Calculated properties

Within GGA-PBEsol, monoclinic BaO6Sr2Zn3 (space group C2) is found to have an average electronic part of the relative permittivity of 4.099 and an isotropically averaged refractive index n(λ → ∞) of 2.025.

cubic cesium hexaiodotellurate (space group Fm-3m) (geometry: r2SCAN-rVV10) was studied in evGW0, where its computed VBM–CBM gap equals 2.38 eV. When Cs2TeI6 (Fm-3m) is measured, the optical gap is 1.59 eV (UV-vis reflectance).